At the r2SCAN+rVV10 level, Fm-3m Ac(110) on I-42d ZnSiAs2(110) shows a shortest interfacial contact distance of 3.02 Å and an interface dipole potential of -1.68 eV.
At the r2SCAN+rVV10 level, Fm-3m Ag(110) on R-3m NaScO2(10-14), fit 2 (remark: this method failed a lab check: work of separation) shows an ideal work of separation (W_sep) of 0.680 J m-2.
According to r²SCAN, CuRhYSi2 (I-4m2) has a V/N of 16.0 Å^3/atom.
According to MACE-MPA-0 (machine-learned potential), GaCrCo2O6 (R3) (-0.8% (0001) biaxial strain) has a V/N of 9.6 Å^3/atom.
According to r2SCAN+rVV10, the (20-21) face of Ru3Ti3P2S (P-6) has a surface energy γ of 2.00 J m-2.
According to PBEsol, TaCr2 (Fd-3m) (-1% uniaxial strain along [111]) (remark: without LO-TO splitting) has a maximum zone-center phonon frequency (no LO-TO splitting) of 424 cm-1.
According to r2SCAN+rVV10, W2N3 (ditungsten trinitride) (P63/mmc) has a layer thickness between outermost atomic planes of 5.14 Å, a relaxation strain of the exfoliated layer of 0.0 %, a centre-to-centre layer separation in the crystal of 7.70 Å and a minimum interatomic separation between neighbouring layers of 3.06 Å.
At the HSE06 + spin-orbit coupling level, holes in Ge3PO4F3 (P1) shows an absolute Seebeck coefficient S(T = 600 K) at doping level N = 1e+18 cm⁻³ of 722 uV/K, an absolute Seebeck coefficient S(T = 600 K) at doping level N = 1e+19 cm⁻³ of 524 uV/K, an absolute Seebeck coefficient S(T = 600 K) at doping level N = 1e+20 cm⁻³ of 329 uV/K and an absolute Seebeck coefficient S(T = 600 K) at doping level N = 1e+21 cm⁻³ of 157 uV/K.
According to MS2, ordered GaP0.75As0.25 (P3m1) has a V/N of 21.3 Å^3/atom.
According to B3LYP, Ca15Sn16OsO48 (R3) has a V/N of 13.6 Å^3/atom.
At the r²SCAN level, Zn5Au (P-62m) shows an incompressibility of 112 GPa.
According to HSE06, Ru2ReY2 (Immm) has a density of states within about 0.2 eV of the Fermi energy of 0.367 states/eV per atom, an arithmetic mean of the Voigt and Reuss shear moduli of 44.62 GPa, a VRH Young's modulus of 122.0 GPa, a Hill-averaged Poisson ratio of 0.368, a polycrystalline longitudinal sound velocity of 4.765 km/s and a vt (polycrystal) of 2.179 km/s.
At the r2SCAN + spin-orbit coupling level, SnLiAsF6 (P3) shows a SOC-induced valence-band spin splitting of 1 meV and a magnitude of the conduction-band spin splitting of 18 meV.
At the r²SCAN level, In10Pb6S21 (C2/m) shows a V/N of 23.0 Å^3/atom. Experimentally, In10Pb6S21 (C2/m) has a volume of 22.65 Å³/atom (diffraction).
According to r²SCAN, the (122) surface of MnFeAl12 (Amm2) has a surface energy γ of 1.33 J m-2.
According to HSE06, the (100) face of PbTl2GeS4 (P21/c) (Tl-terminated, with S beneath, from the bulk band edges) has an E_vac − E_CBM of 2.90 eV.
According to r2SCAN+rVV10, PdPtSe4 (C2/m) has a monolayer electron affinity of 4.95 eV, a layer thickness between outermost atomic planes of 2.66 Å, a relaxation strain of the exfoliated layer of -1.9 %, a centre-to-centre layer separation in the crystal of 5.02 Å and a minimum interatomic separation between neighbouring layers of 3.23 Å.
At the r²SCAN level, CuAu6Zn5 (Cmmm) shows a L* of 85, a CIELAB a* of 12, a CIELAB b* of 7 and a C*ab of 14.
At the r²SCAN level, CuPdMg4La2 (Amm2) shows a free-carrier plasma energy without interband screening of 3.06 eV, a smallest eigenvalue of the unscreened plasma frequency tensor of 2.45 eV, a lowest plasmon frequency of 11.01 eV, a −Re(ε)/Im(ε) at a wavelength of 633 nm of 0.46, a solar absorptivity of the opaque material of 36 % and a T_vis of a 10 nm film of 25 %.
According to at 0 K, r2SCAN, Mg3BaGeN4 (Cm) has a largest clamped electro-optic coefficient of 4.51 pm/V, a constant-strain n³r normalised by the permittivity along the field for the most favourable direction of 3.66 pm/V and a largest n³r at constant strain of 57.4 pm/V.
According to r2SCAN+rVV10, InMgKCl4 (P21/m) has an effective mass of electrons of 0.96 mₑ.
According to PET-OMAD-S+D3(BJ) (machine-learned potential), ZnSiO3 (zinc metasilicate) (R3c) has an incompressibility of 262 GPa. When ZnSiO3 (high-pressure P21/c clinopyroxene) is measured, the bulk modulus is 68 GPa (high-pressure phase, K0 referred to zero pressure).
According to r²SCAN, Cu7PS6 (P213) has an average volume of copper atoms by Bader partitioning of 13.1 Å³, an average volume of phosphorus atoms by Bader partitioning of 10.1 Å³ and an average volume of sulfur atoms by Bader partitioning of 20.1 Å³.
At the r²SCAN level, AlPdRhTi (I-4m2) shows a real part of the dielectric constant at a wavelength of 633 nm of 8.7 and an imaginary part of the dielectric constant at a wavelength of 633 nm of 22.
According to r2SCAN + spin-orbit coupling, chalcopyrite In0.5Ga0.5As (remark: The undoped crystal's own electrons and holes change the coefficient by 10 μV/K or more up to 10¹⁸ per cm³ at 600 K and up to 10¹⁹ at 900 K, and the second set's often at heavier doping and lower temperature too. Those values, of which some even have their sign reversed, hang on the gap, and on giving electrons and holes the same relaxation time. r2SCAN usually makes a gap too narrow. HSE06 gives these bands a gap of 0.80 eV) has an intrinsic thermopower at 300 K of -601 uV/K, an intrinsic thermopower at 600 K of -287 uV/K and an intrinsic thermopower at 900 K of -185 uV/K.
According to HSE06, Ag2KPSe4 (I-42m) (fixed KAg2PS4 cell) has a calculated smallest valence-to-conduction band gap at the same k-point of 1.862 eV.
At the PBEsol+DMFT level, NiYO2 (P4/mmm) (fixed LaNiO2 cell) shows a largest screened d-shell local moment in the paramagnetic phase of 0.780 μB and a largest instantaneous d-electron local moment of 1.081 μB.
At the r2SCAN+D3(BJ)-ATM level, HfBaAs2O8 (C2/m) shows an enthalpy of formation of -2.44 eV/atom.
According to r²SCAN, Ga3PtBa (I4mm) has an enthalpy of formation of -0.71 eV/atom.
At the r²SCAN level, the (10-11) surface of Ba4HfRu3O12 (R-3m) (ending in Hf over Ba, from the bulk band edges) shows a surface IP of 3.63 eV.
At the PBEsol level, SnMnLi2Se4 (I-4) shows an enthalpy of formation of -0.69 eV/atom.
According to r2SCAN+rVV10 shifted to the HSE06 gap, PmNd2Tl3Se6 (C2/m) (remark: 4f levels left out) has a calculated onset energy in excess of the band gap Eg of 0.98 eV, a photon energy at which the direct absorption coefficient reaches 10 μm⁻¹ of 3.40 eV, a coefficient of direct absorption for 589 nm light of 0.00 per μm and a theoretical maximum power conversion efficiency of a 0.5 μm thick solar cell from direct absorption of 5.7 %.